[PBE] MgZnO2 (P4/mmm): computed direct band gap = 2.943 eV [lab value: MgZnO2 (alloy, P63mc): band gap 4.5 eV (film)]
[SevenNet-l3i5 (machine-learned potential)] Ru9Pt (P-6m2), at 1.5 GPa: average volume per atom = 14.1 Å^3/atom
[r2SCAN+rVV10] Li2PdI6 (C2/m): net spin moment = 0.00 Bohr magnetons per atom
[AM05] TiNbN2 (P-6m2): average volume per atom = 10.1 Å^3/atom
[GFN1-xTB (tight binding)] InGaN2 (P-4m2), biaxial ε∥ = -2%, (110) plane: E_strained − E_unstrained = 4.429 meV/atom, average in-plane normal stress (+ tensile, − compressive) = -2.418 GPa
[r2SCAN+rVV10] BiB3O6 (bismuth triborate) (C2): ρ = 5.17 g cm⁻³, decomposition energy ΔEd (compound minus competing phases) = 31 meV/atom, atomisation energy per atom = 6.15 eV atom⁻¹ [lab value: density 5.01 g/cm³]
[r²SCAN] Ti5Ga4 (P63/mcm) (remark: the magnetic order is undecided): max. atomic moment = 0.65 μ_B, magnetization = 0.20 T, modulus of the electron spin polarization P(EF) = 0.0 %, magnetic energy difference ΔE = E_other − EFM (lowest-energy other order) = 0.0 meV per magnetic atom
[r²SCAN] MgCoRuSb (F-43m): max. atomic moment = 1.15 μ_B, magnetization = 0.00 T, modulus of the electron spin polarization P(EF) = 0.0 %, magnetic energy difference ΔE = E_other − EFM (lowest-energy other order) = -74 meV per magnetic atom